First-principles data

Within r2SCAN+rVV10, AcSn2Br7 in Cc is found to have a D<sub>calc</sub> of 5.32 g/cm^3, an energy relative to competing phases of 40 meV/atom and a cohesive energy of 3.53 eV atom⁻¹.

SrGa<sub>2</sub>I<sub>4</sub> in I4/mmm was studied in r2SCAN+rVV10, under hydrostatic pressure, where its bulk modulus under hydrostatic pressure equals 17 GPa.

Within DFT (PBE), Th<sub>2</sub>IrTe in P6<sub>3</sub>/mmc is found to have an average volume per atom of 29.6 A^3/atom.

Within PET-OMAD-S (machine-learned potential), WGeC<sub>2</sub> in P3m1 is found to have an elastic tensor component C<sub>44</sub> of 44.76 GPa, a Poisson's ratio (Voigt–Reuss–Hill average) of 0.347, a longitudinal sound speed in the polycrystalline material of 5.576 km s⁻¹, a shear sound speed (polycrystalline) of 2.696 km s⁻¹ and a θ<sub>D</sub> from elastic constants of 389.6 K.

Within r2SCAN meta-GGA, chalcopyrite AgGaSe<sub>2</sub> is found to have a calculated band-gap energy of 0.84 eV. Measurements on it find a band gap of 1.8 eV.

T2-MgAl<sub>2</sub>C<sub>2</sub> (gap: HSE06, wavelength: 589, thickness: 500) was studied in an independent-particle absorption spectrum (r2SCAN, shifted to HSE06's gap), where its calculated blueshift of the optical absorption onset from the electronic band gap equals 1.34 eV, its polarization anisotropy of the absorption onset equals 0.01 eV, its optical absorption coefficient α at 589 nm equals 0.00 per μm, its theoretical maximum solar cell efficiency for a film 500 nm thick equals 0.1 %, its refractive index at a wavelength of 589 nm equals 2.76 and its Δn at 589 nm equals 0.251.

Within DFT (PBEsol), CaMoO3 in Pnma is found to have an E<sub>f</sub> of -2.46 eV atom⁻¹. Measurements on it find a formation enthalpy of -296 kcal/mol (298 K).

ScVNi<sub>6</sub> in P6<sub>3</sub>/mmc was studied in r2SCAN meta-GGA, where its E<sub>f</sub> equals -0.30 eV atom⁻¹.

Within DFT (PBE), ScAlAs<sub>2</sub> in P-4m2 is found to have a calculated band-gap energy of 0.88 eV.

A nanosheet of TaSeTe in R3m (3 layers) was studied in PBE+D3(BJ), where its cleaving energy equals 0.65 J/m2.

Nb<sub>2</sub>N in I4<sub>1</sub>/amd was studied in r2SCAN meta-GGA, where its net spin moment equals 0.00 μB per atom.

TiTcRuSb in P4mm was studied in r2SCAN+rVV10, where its average volume per atom equals 15.6 A^3/atom.

BaCo<sub>2</sub>In<sub>6</sub>Ga<sub>3</sub> in P6/mmm was studied in phonons alone in PBEsol, at 300 K, where its electron mean free path at 300 K equals 18.2 nm.

Within r2SCAN meta-GGA, Hf<sub>3</sub>GeC<sub>2</sub> in P6<sub>3</sub>/mmc is found to have a net spin moment of 0.00 μB per atom.

TiIr in P4/mmm was studied in DFT (PBEsol), where its average volume per atom equals 14.6 A^3/atom. Experimentally, TiIr (P4/mmm) has a volume of 14.74 Å³/atom (diffraction).

La<sub>13</sub>Rh<sub>4</sub>Bi<sub>9</sub>Te<sub>4</sub> in R3 was studied in r2SCAN meta-GGA, where its D<sub>calc</sub> equals 7.72 g/cm^3, its energy relative to competing phases equals 3 meV/atom, its cohesive energy equals 4.72 eV atom⁻¹ and its total DOS at the Fermi energy equals 0.05 per eV per atom.

BaLa<sub>2</sub>O<sub>4</sub> in I-42d was studied in r2SCAN+rVV10, where its net spin moment equals 0.00 μB per atom.

SbSeI in R-3m was studied in rev-vdW-DF2, where its D<sub>calc</sub> equals 5.45 g/cm^3 and its energy relative to competing phases equals 31 meV/atom. In experiments on SbSeI (Pnma), the density is 5.88 g/cm³ (298 K, X-ray).

Within HSE06 hybrid DFT, AgAuIn<sub>2</sub>Te<sub>4</sub> in P-42m is found to have a calculated direct gap E<sub>g</sub>^dir of 1.21 eV.

Within DFT (PBEsol), Si substituting for P (site 2 of 2) in In3P2As in P3m1 (1 in 8) is found to have a cell length a of 4.201 Å, a lattice parameter c of 10.36 Å, a doped-site bond distance d<sub>avg</sub>, averaged over the 4 nearest neighbours of 2.557 Å and a relative change in volume per atom of 0.543 %.

Within r2SCAN meta-GGA, 2H-LiNbS<sub>2</sub> is found to have an average volume per atom of 15.9 A^3/atom. As measured, it has a volume of 15.49 Å³/atom (diffraction).

Sr2AuN in Cmcm was studied in rev-vdW-DF2, where its D<sub>calc</sub> equals 6.90 g/cm^3 and its total DOS at the Fermi energy equals 0.098 per eV per atom.

Cu<sub>3</sub>TaTe<sub>2</sub>Se<sub>2</sub> in Cmm2 was studied in HSE06 with spin-orbit coupling, where its offset of the lowest direct bandgap above the fundamental bandgap (HSE06 hybrid functional with spin–orbit interaction) equals 0.63 eV and its spin–orbit lowering of the HSE06 gap E<sub>g</sub> equals 0.09 eV.

Li<sub>2</sub>CoSiO<sub>4</sub> in Pm was studied in r2SCAN+U, where its highest magnetic moment on any atom equals 2.48 μ_B, its μ<sub>0M</sub> equals 0.00 T and its lowest energy among non-FM spin configurations, referenced to FM equals -19.9 meV per magnetic atom.